Crystal; Space group; System; Functional; Remark; Result; measured
MgBeTe₂; P4̄m2; -; r2SCAN+rVV10; -; formation energy -0.7 eV per atom; -
β-Ga2O3; C2/m; Zn on Ga's site next to interstitial H; DFT-HSE06; -; "Eb for Fermi level at the host's own trapped hole's level (positive = bound) -0.01 eV; Eb for Fermi energy at mid-gap (positive = bound) 0.74 eV; Eb for Fermi energy at the conduction band edge (positive = bound) 0.74 eV; Eb for neutral defects (positive = bound) 3.95 eV"; -
CuScS₂; P3m1; -; DFT-HSE06; -; "theoretical direct gap Eg^dir 2.68 eV; theoretical E_gap with SO coupling 1.88 eV"; smallest direct gap 2.3 eV (optical absorption), band gap 2.05 eV (powder, diffuse reflection spectroscopy)
K₂Ag₂NpTe₄; C2/m; -; r2SCAN+rVV10; -; "electron m* at 7° relative to the a axis 2.6 m_0; electron mass parallel to the b-axis 3.9 m_0; electron effective mass at 7° from the normal to the ab plane 12 m_0"; -
Mg₂Mn₃O₈; P6₃mc; -; r2SCAN+U; -; "mean Bader basin volume V_Bader of Mg 4.8 Å^3; mean Bader basin volume V_Bader of Mn 6.7 Å^3; mean Bader basin volume V_Bader of O 12.8 Å^3"; -
Cu₂Al₂SeS₃; C2; temperature: 300 K; DFT-r2SCAN; -; "ω at 50% κph accumulation 35 cm-1; ω at 90% κph accumulation 64 cm-1"; -
TiFe₄Sn(110); F4̄3m; terminated by 2 Fe, with TiFe₂Sn beneath; DFT-r2SCAN; -; WF 3.8 eV; -
Ag₃HfF₇; R3m; -; revTPSS; -; theoretical bandgap energy 1.3 eV; -
Mg₂Cd₃ZnO₆; C2/m; -; DFT-r2SCAN; -; magnetic moment 0.0 μ_B/atom; -
Cr₂Pd₂C; R3̄m; -; DFT-r2SCAN; -; "main component Vzz of the EFG tensor at Cr -1.64 ×10²¹ V/m²; EFG asymmetry (Cr) 0.82; Cr quadrupolar coupling magnitude 5.96 MHz; frequency of the uppermost Cr NQR line 3.30 MHz; main component Vzz of the EFG tensor at Pd 6.79 ×10²¹ V/m²; EFG asymmetry (Pd) 0.40"; -
BaSrMgTe₃; Cmcm; -; DFT-PBEsol; -; CBM effective mass 0.39 m_0; -
CaCoPoO₅; C2/c; -; r2SCAN+U; -; largest sphere-integrated spin magnetic moment 2.44 μB; -
W₂MoSe₆; P6̄m2; +1.5% equibiaxial strain in (0001); GW (G0W0 from HSE06); -; theoretical bandgap energy 1.5 eV; -
Ag₃InF₆; R3̄c; -; DFT-r2SCAN; -; "nearest-neighbour bond length d(In–F) 2.08 angstrom; nearest-neighbour bond length d(Ag–F) 2.39 angstrom"; -
Rb2B10O14(OH)4·H2O; P-1; -; DFT-r2SCAN; -; "distance to the convex hull 0.0 meV/atom; atomization energy per atom 5.78 eV per atom; density 2.45 g/cm^3"; -
MgV₂O₆; C2/c; -; DFT-r2SCAN; -; "vibrational free energy F_vib at T = 50 K 77 meV/atom; vibrational free energy F_vib at T = 100 K 75 meV/atom; vibrational free energy F_vib at T = 200 K 67 meV/atom; vibrational free energy F_vib at T = 298 K 51 meV/atom; vibrational free energy F_vib at T = 600 K -32 meV/atom; vibrational free energy F_vib at T = 1000 K -195 meV/atom"; -
GaAl₄P₂As₃; I4̄m2; -; DFT-r2SCAN; -; bulk modulus K 82 GPa; -
NaLi₂TiCl₆; P1; -; r2SCAN+U; -; site-projected magnetic moment of Ti 0.84 μB; -
CaNi₂(PO₄)₂; C2/c; -; r2SCAN+U; -; VB1–VB2 splitting in the spin channel of the VBM 0.01 eV; -
Cs₂KBP₂; C2/m; -; r2SCAN+rVV10; -; "rms vibrational amplitude of Cs in the a direction at 298 K 0.208 angstrom; square root of the b-axis mean-square displacement of Cs at 298 K 0.167 angstrom; 298 K rms displacement ⟨u_c²⟩^(1/2) of cesium atoms 0.182 angstrom; rms vibrational amplitude of K in the a direction at 298 K 0.204 angstrom; square root of the b-axis mean-square displacement of K at 298 K 0.179 angstrom; 298 K rms displacement ⟨u_c²⟩^(1/2) of potassium atoms 0.206 angstrom"; -
Mg2ZnSe2S; Cmc21; Al on Zn's site; r2SCAN with HSE06 band edges; further charges may be stable; "no. of unpaired electrons for defect charge +1 0.00; no. of unpaired electrons for defect charge 0 1"; -
Zn₂HfO₄; P4₁22; -; DFT-r2SCAN; -; theoretical direct gap Eg^dir 3.44 eV; -
CaRuPdGe₂; I4̄m2; -; DFT-r2SCAN; -; "nearest-neighbour bond length d(Pd–Ge) 2.46 angstrom; nearest-neighbour bond length d(Ru–Ge) 2.46 angstrom; nearest-neighbour bond length d(Ca–Ge) 3.22 angstrom"; -
Cu₂BeSiS₄; I4̄2m; -; DFT-r2SCAN; signs depend on the cell's orientation; d14 (SHG) -5.85 pm/V; -